DFT results

When AgRhF6 (space group P-1) is calculated with DFT-r2SCAN, the computed electronic band gap is 0.1 eV.
When CuRuTeO6 (space group C2/c) is calculated with PBEsol+U, the max. polar LO freq. is 684 cm-1.
We ran DFT-r2SCAN on Sc3Pt3CuGe2 (space group P-62m) and found that its colour parameter L* is 73, its a* (CIELAB colour) is -3, its CIELAB b* is -1 and its chroma (C*ab) is 3.
We ran r2SCAN shifted to the HSE06 gap with spin–orbit coupling on Cl₄KLiPb (space group P2₁/m, no. 11) and found that its nb(589 nm) is 1.87, its principal refractive index at 589 nm (30° from a) is 1.93 and its refractive index at 589 nm at 12° to the c axis is 1.96.
We ran r2SCAN+SOC on CrB-type niobium monoboride (+3% [001]/[010] shear strain) and found that its electronic density of states near the Fermi level (within about 0.2 eV) is 0.227 states/eV per atom, its ⟨vF⟩ is 6.085 10⁵ m/s, its strain energy is 6.424 meV per atom and its τ_shear is 5.984 GPa.
When bulk La2CrO6 (C2/c) is measured, the band gap is 2.39 eV (powder, diffuse reflectance absorption edge). We ran DFT-HSE06 on the (001) surface of La2CrO6 (space group C2/c) (16.0 Å film) and found that its computed Eg^dir is 3.347 eV.
In experiments on NdPt2 (Fd-3m), the volume is 18.98 Å³/atom (diffraction). We ran r2SCANh on NdPt2 (space group Fd-3m) and found that its average volume per atom is 19 Å³ per atom.
When CoFeLa₂Si₂ (space group P4̄m2, no. 115) is calculated with DFT-r2SCAN, the logarithmic volume derivative of the magnetic moment is 1.37 and the modulus of hydrostatic compression is 43.4 GPa.